First-principles data

- orthorhombic caesium triborate [P2_12_12_1]: r2SCAN single-crystal elastic constant C11 39.5 GPa, single-crystal elastic constant C12 6.1 GPa, single-crystal elastic constant C13 31.4 GPa, single-crystal elastic constant C22 101 GPa, single-crystal elastic constant C23 19.7 GPa, single-crystal elastic constant C33 29.1 GPa
- BaMg2As2 [I4/mmm]: r2SCAN+rVV10 average electron effective mass 0.33 m₀
- monoclinic aluminum orthoniobate [C2/m]: SevenNet-l3i5 (machine-learned potential) volume 12 Å³ per atom
- orthorhombic Co2MnO3 [Imm2]: r2SCAN+U theoretical direct band gap 0.97 eV
- orthorhombic Ca2Ir2Cu [Immm]: r2SCAN single-crystal elastic constant C44 27.7 GPa, single-crystal elastic constant C55 29.9 GPa, single-crystal elastic constant C66 52.1 GPa
- triclinic W3TeO12 [P1]: r2SCAN ratio of bulk to shear moduli (K/G) 0.83, longitudinal speed of sound 4.83 km/s, transverse sound velocity 3.28 km/s, Debye sound velocity vD 3.58 km/s, Debye temperature θD 457 K, κph,min 1.2 W/(m K)
- orthorhombic selenious anhydride [P2_12_12_1], at 3 GPa: rev-vdW-DF2 (remark: doubtful) directionally averaged hole effective mass (harmonic mean) 2.869 m₀
- trigonal Li2CeN2 [P-3m1]: r2SCAN+SOC (remark: The undoped crystal's own electrons and holes change the coefficient by 10 μV/K or more up to 10¹⁸ per cm³ at 900 K, and the second set's often at heavier doping and lower temperature too. Those values hang on the gap, and on giving electrons and holes the same relaxation time. r2SCAN usually makes a gap too narrow. HSE06 gives these bands a gap of 2.68 eV) undoped thermopower at 900 K with ∇T along a 775 uV/K, undoped thermopower at 900 K with ∇T along c 804 uV/K
- orthorhombic V2PdPt3 [Pmm2]: r2SCAN worst-axis resistivity scaling figure of merit ρ0 × λ 26.0 ×10⁻¹⁶ Ω m²
- GaAs(110)/Ru interface: r2SCAN specific interface energy γi 1.38 J m-2
- tetragonal Ba12Zn12ZrTiS28(321) surface [I4/m]: r2SCAN (remark: perhaps lowered by a distortion) γ_surf 0.6 J m-2
- Ta3Mo2B6 [Cmmm]: r2SCAN (remark: metallic, and in good metals electrons carry most of the heat) ratio of bulk to shear moduli (K/G) 1.52, longitudinal speed of sound 7.09 km/s, transverse sound velocity 4.20 km/s, Debye sound velocity vD 4.65 km/s, Debye temperature θD 637 K, κph,min 1.8 W/(m K)
- orthorhombic Ba4FeRuO8 [Cmmm], at 300 K: r2SCAN+U κph 5.0 W/(m K), isotopically pure κph 5.0 W/(m K), lattice thermal conductivity at a grain size of 100 nm 3.2 W/(m K), lattice thermal diffusivity 2.2 mm²/s, isochoric heat capacity per unit volume 2.28 MJ/(m³ K), Cv-weighted anharmonic phonon linewidth as % of frequency 2.4
- tetragonal NbIr2Pt [P4/mmm]: r2SCAN per-atom electron population of the occupied Nb(4d) states 4.1, Nb 4d-band center vs. EF (occupied states) -4.09 eV, per-atom electron population of the occupied Ir(5d) states 7.9, Ir 5d-band center vs. EF (occupied states) -3.69 eV, per-atom electron population of the occupied Pt(5d) states 8.8, Pt 5d-band center vs. EF (occupied states) -4.68 eV
- tetragonal MgV2O4 [I4_1/a], at 300 K: r2SCAN+U κph 35 W/(m K), isotopically pure κph 35 W/(m K), lattice thermal conductivity at a grain size of 100 nm 15 W/(m K), lattice thermal diffusivity 12 mm²/s, isochoric heat capacity per unit volume 2.85 MJ/(m³ K), Cv-weighted anharmonic phonon linewidth as % of frequency 0.74
- orthorhombic HfMoO4(100) surface [Cmmm], 13.4 Å film: r2SCAN+rVV10 E_vac − EF 5.2 eV
- KRaBP2O8 [Cc]: r2SCAN theoretical VBM–CBM gap 5.9 eV
- cubic cesium sodium iron chloride(110) surface, 14.5 Å film: HSE06 max. atomic spin moment ms 4.192 μ_B
- tetragonal MgCdGe2P4(001) surface [I-4], top layer a half layer of CdGe, then 2 P, from the bulk band edges: HSE06 conduction band minimum below the vacuum level 2.9 eV
- wurtzite gallium monoarsenide, -1.5% biaxial strain in the (11-20) plane: bond-order (force field) volume 22 Å³ per atom [expt.: unstrained GaAs (F-43m): volume = 22.59 Å³/atom (diffraction)]
- tetragonal Na4Pt2O [I4/mmm]: r2SCAN theoretical VBM–CBM gap 0.0 eV
- cubic barium monosulfide [Pm-3m], at 6 GPa: HSE06 theoretical Eg^dir 2.302 eV [expt.: BaS (NaCl type, Fm-3m) at ambient pressure: smallest direct gap = 3.94 eV (single crystal, 2 K, direct gap at X point)]
- HgBeS2 [I-42d], temperature: 300, mass of: Hg, mass: 32.0: Boltzmann equation in the hybrid HSE06, with Hg's mass set to 32 average lattice thermal conductivity at 300 K from the Boltzmann transport equation (HSE06, mass of one element changed) 6.36 W/(m K), κL along the highest-κL direction with one element's mass modified (BTE, HSE06, 300 K) 6.69 W/(m K), smallest eigenvalue of κ_lat (HSE06, phonon BTE, T = 300 K, one element's mass altered) 5.71 W/(m K), κph along the most conductive direction divided by κph along the least conductive at 300 K (Peierls–Boltzmann equation, HSE06, one element's mass artificially changed) 1.17, average κL without isotope scattering at 300 K (HSE06 BTE, one element's mass modified) 6.39 W/(m K), phonon ⟨Γ/ω⟩ at 300 K (HSE06, BTE, modified mass for one element) 2.10 %
- Th2AuSi3 [P-6m2]: r2SCAN lightness (L*) 79, a* value 0.00, CIELAB b* 5, CIELAB chroma C* 5